First-principles data

Within DFT-r2SCAN, CaNaAuGeS$_4$ (#5) (fixed CaAgAuGeS$_4$ cell) is found to have a calculated VBM–CBM gap of 1.93 eV. Rb$_5$AgI$_4$ (#139) was studied in DFT-HSE06, where its calculated VBM–CBM gap equals 2.19 eV. Y$_2$ZrO$_5$ (#62) was studied in DFT-r2SCAN, where its calculated VBM–CBM gap equals 3.70 eV. Within DFT (LDA), Ca$_4$Ni$_4$Ga (#12) is found to have a calculated VBM–CBM gap of 0.00 eV. Within DFT-r2SCAN, ZnAl$_4$As$_4$S (#160) is found to have a calculated VBM–CBM gap of 1.83 eV. CsS (#71) was studied in WC, where its calculated VBM–CBM gap equals 1.76 eV. Within DFT-r2SCAN, Li2TlAgCl6 (#146) is found to have a calculated VBM–CBM gap of 1.36 eV. Within DFT-r2SCAN, K$_4$P$_2$O$_7$ (#194) is found to have a calculated VBM–CBM gap of 4.42 eV. Ag$_2$V$_3$SbS$_6$ (#38) was studied in DFT-HSE06, where its calculated VBM–CBM gap equals 0.00 eV. Experiment gives PbTe (Fm-3m) a band gap of 0.31 eV (cubic, 298 K). Within B3LYP, rock-salt PbTe is found to have a calculated VBM–CBM gap of 1.75 eV. In the lab, unstrained Cu3Sn (Cmcm) shows a band gap of 0 eV (metallic, no gap). Within DFT-PBEsol, Cu$_3$Sn (#194) (shear strain of +1.5% between the [0001] and [11$\bar{2}$0] directions) is found to have a calculated VBM–CBM gap of 0.00 eV. Within SG4, La2AgAuO4 (P-1) (1 + 1 superlattice) is found to have a calculated VBM–CBM gap of 1.67 eV. Within DFT-HSE06, Mg6SSe2Te3 (Pm) (+1.2% biaxial strain in the (100) plane) is found to have a calculated VBM–CBM gap of 2.83 eV. PtZnBi (F-43m) was studied in DFT-r2SCAN, where its calculated VBM–CBM gap equals 0.00 eV. Sr$_4$AlNbO$_8$ (#14) was studied in r2SCAN+rVV10, where its calculated VBM–CBM gap equals 3.55 eV. Within DFT-HSE06, BaTiTe3 (P3m1) (remark: doubtful) is found to have a calculated VBM–CBM gap of 0.71 eV. Ba$_2$InNbO$_6$ (#225) was studied in DFT-HSE06, where its calculated VBM–CBM gap equals 5.12 eV. Na$_2$V$_3$F$_8$ (#12) was studied in DFT-HSE06, where its calculated VBM–CBM gap equals 3.49 eV. Sr$_2$TaVO$_6$ (#87) was studied in DFT-HSE06, where its calculated VBM–CBM gap equals 2.06 eV. Within B3LYP, Al3As2Sb (P3m1) (at 2 GPa) is found to have a calculated VBM–CBM gap of 1.71 eV. Within HSE06+D3, Ga$_2$BiP (#122) is found to have a calculated VBM–CBM gap of 0.80 eV. Within DFT-r2SCAN, BaV$_2$O$_6$ (#12) is found to have a calculated VBM–CBM gap of 2.77 eV. BaCdPF (#129) was studied in DFT-HSE06, where its calculated VBM–CBM gap equals 1.87 eV. Within revTPSS, ordered TlAuSe$_{1.5}$S$_{0.5}$ (#38) ([010] axis strained uniaxially by +2.4%) is found to have a calculated VBM–CBM gap of 0.00 eV.